First-principles data

Experiment gives SiC (6H, P63mc) a defect level above the valence band of 320 meV (for Be, 280 to 420 K, acceptor, photoluminescence) and a defect level above the valence band of 0.6 eV (for Be, acceptor, second level, thermal ionisation). Experiment gives SiC (phase not stated) a defect level above the valence band of 0.6 eV (for Be, acceptor, simplified-model analysis, Hall measurements) and a defect level above the valence band of 0.42 eV (for Be, Hall mobility, acceptor, one of two levels of double acceptor, simplified analysis, Hall measurements).
Q: What does DD-RSH-CAM give for Be_Si in 4H-silicon carbide (site 2b at 1/3 2/3 0.25)?
A: The E(0/1-) - E_VBM is 0.60 eV, the E_CBM - E(0/1-) is 2.76 eV, the E(1-/2-) - E_VBM is 1.36 eV and the E_CBM - E(1-/2-) is 2.00 eV.

Q: What does r²SCAN give for HoCu4Ag (F-43m)?
A: The mean Bader basin volume V_Bader of Ho is 14.8 Å3, the mean Bader basin volume V_Bader of Cu is 13.6 Å3 and the mean Bader basin volume V_Bader of Ag is 18.7 Å3.

Task: estimate the r²SCAN result for NiIrB (P2_1/m).
Answer: density 13.54 g/cm³, E_compound − E_competing phases 52 meV per atom, cohesive energy per atom 6.18 eV/atom and density of states at the Fermi energy 0.54 per eV per atom

As measured, Sr3(PO4)2 (R-3m) has a bulk modulus of 89.5 GPa (powder, room-temperature synchrotron XRD in multianvil press to 20 GPa).
Task: estimate the r²SCAN result for alpha-strontium phosphate.
Answer: bulk modulus K 96 GPa

Q: What does r²SCAN give for Sc3Co7B2 (R-3m)?
A: The g(E_F) is 0.46 per eV per atom.

Q: What does r²SCAN give for Ti2Pt3Zn (C2/m)?
A: The orbital-resolved DOS at E_F for Ti 3d (eV⁻¹ per Ti atom) is 0.75, the orbital-resolved DOS at E_F for Pt 5d (eV⁻¹ per Pt atom) is 0.16 and the orbital-resolved DOS at E_F for Zn 3d (eV⁻¹ per Zn atom) is 0.008.

Q: What does r²SCAN give for a (021)-oriented barium nickelate surface (Pnma) (no spin)?
A: The surface energy γ is 0.86 J m⁻².

Q: What does GGA-PBEsol give for MgLa2FeSe3S3 (R3)?
A: The mean atomic volume is 21.1 Å³ per atom.

Task: estimate the evGW0@r2SCAN result for In3AlAs2Sb2 (P-4m2).
Answer: calculated smallest direct gap 0.619 eV

Task: estimate the r²SCAN result for the Bi 4f core level of rhombohedral Bi2Se3 (R-3m) (reference: bismuth, in space group 166).
Answer: core-level binding energy referenced to the VBM 157.63 eV, BE shift 0.63 eV, initial-state contribution to the binding energy shift 0.32 eV and final-state screening contribution to the chemical shift 0.31 eV

Q: What does r²SCAN give for Mg2Ag3Zn3 (Pmmm)?
A: The small-sphere absorption in water over the 400–700 nm range is 11 μm²/μm³ and the small-sphere absorption in water over the 700–1350 nm range is 2.6 μm²/μm³.

Q: What does r²SCAN give for a Ga_Zr-Ta_Zr pair in baddeleyite (zirconia)?
A: The E_rel (lowest found at r = 4.56 Å, q = 0, zero at the nearest pair) is 0.21 eV.

Task: estimate the r2SCAN and HSE06 result for Sr2YCu2GaO7 (Ima2).
Answer: largest longitudinal piezoelectric stress constant 0.66 C/m², largest longitudinal piezoelectric charge coefficient 3.1 pC/N, maximum shear piezoelectric charge constant 5.1 pC/N, abs(d_h) 0.7 pC/N, largest longitudinal piezoelectric voltage constant 21.4 mV m/N and max. coupling kt² 1.1 %

Q: What does HSE06 give for Cr_Ga in GaAl2As3 (Cc)?
A: The E(1+/0) - E_VBM is 0.13 eV, the E_CBM - E(1+/0) is 1.94 eV, the E(0/1-) - E_VBM is 0.92 eV, the E_CBM - E(0/1-) is 1.16 eV, the E(1-/2-) - E_VBM is 1.95 eV and the E_CBM - E(1-/2-) is 0.13 eV.

Task: estimate the r2SCAN with HSE06 band edges result for F on O's site in CaZr2TeO8 (Cmmm) (site 4i at 0 0.32 0, in the growth that favours it most).
Answer: ΔH_f (E_F = E_VBM + E_g/2) 0.18 eV

Q: What does r²SCAN give for TlS3Cl (R3m)?
A: The lowest optical phonon frequency at Γ (imaginary shown as negative) is -63.20 cm⁻¹, the average electronic part of the relative permittivity is 4.288 and the directionally averaged long-wavelength refractive index is 2.071.

Task: estimate the r2SCAN+rVV10 result for RbLuMnTe3 (Cmcm).
Answer: hole effective mass along the a axis 0.33 mₑ, hole effective mass along [001] 1.9 mₑ and hole effective mass along the b axis 2.2 mₑ

Q: What does linear response in r2SCAN give for Rh4ZnSi2 (C2/m)?
A: The electron-phonon coupling constant λ is 0.22.

Q: What does GGA-PBEsol give for LiCuSi4P6 (Cm)?
A: The modulus of rigidity (Hill average) is 44.44 GPa, the E_VRH is 113.7 GPa, the highest zone-center phonon frequency of the computed cell is 520.0 cm⁻¹, the formation energy referenced to the Imm2 phases of CuSi2P3 and LiSi2P3 is 5.455 meV per atom, the Poisson's ratio from the Hill-averaged bulk and shear moduli is 0.279 and the polycrystalline longitudinal sound velocity is 7.179 km s⁻¹.

Task: estimate the r²SCAN result for BaCaAg (I4mm).
Answer: mean atomic volume 36.7 Å³ per atom

Q: What does r²SCAN give for SrY12Ni6 (Im-3)?
A: The imaginary part of the interband dielectric function at 0.5 eV is 84, the imaginary part of the interband dielectric function at 0.75 eV is 45, the imaginary part of the interband dielectric function at 1 eV is 42, the imaginary part of the interband dielectric function at 1.25 eV is 28, the imaginary part of the interband dielectric function at 1.5 eV is 23 and the imaginary part of the interband dielectric function at 2 eV is 21.

Task: estimate the SevenNet-0 (machine-learned potential) result for Y2Rh (Fm-3m).
Answer: lowest optical phonon frequency at Γ (imaginary shown as negative) 98.09 cm⁻¹

Q: What does PBE0 give for Sc2SiGeSe6 (R3) (-1.5% biaxial strain in the (0001) plane)?
A: The calculated band gap is 2.53 eV.

Q: What does r2SCAN+rVV10 with dielectric-dependent hybrid r2SCAN band edges give for P-4m2 InGaSb2(001) [zincblende (100)] on I-42d CdSnAs2(100), fit 3 (remark: not checked against measurements)?
A: The VBO (InGaSb2 relative to CdSnAs2) is 0.56 eV and the CBO (InGaSb2 relative to CdSnAs2) is 0.42 eV.

Q: What does r2SCAN+rVV10 give for a (103)-oriented Sb4Se3S3 surface (P2_1/m) (terminated by Se over S (out of SbS2), SbSe, 2 Sb, SbS (out of SbS2) and Se, from the bulk band edges)?
A: The surface ionization energy is 5.56 eV.

Task: estimate the r²SCAN result for magnesium tin nitride (Pna2_1).
Answer: total (electronic + ionic) dielectric constant 9.6

Task: estimate the r2SCAN+rVV10 with HSE06 band edges result for Sb on Bi's site in Al2BiSb (I-42d) (in the growth that favours it most) (remark: Its formation energy is below zero at every Fermi level, so either the crystal takes up this defect in bulk, or a competing phase that would limit it isn't listed).
Answer: ΔH_f (E_F = E_VBM + E_g/2) -0.21 eV

Q: What does r2SCAN+rVV10 give for SbAsSe4 (Cm)?
A: The magnetization M is 0.00 μ_B/atom.

Task: estimate the r2SCAN+rVV10 result for GaPOS3 (P1) (+1.2% uniaxial strain along [001]).
Answer: calculated band gap 3.31 eV

Q: What does GGA-PBEsol give for Ni4MnFe3 (I4/mmm)?
A: The magnetization M is 1.47 μ_B/atom.

Q: What does r²SCAN give for DyFe6Ga6 (Immm)?
A: The bulk modulus K is 127 GPa.

Q: What does PET-MAD-S 1.6 (machine-learned potential) give for La4Rh4PbSi3 (I4mm) (on the lattice of Y4Rh4PbSi3) (remark: without LO-TO splitting)?
A: The ω_max(Γ) is 332 cm⁻¹.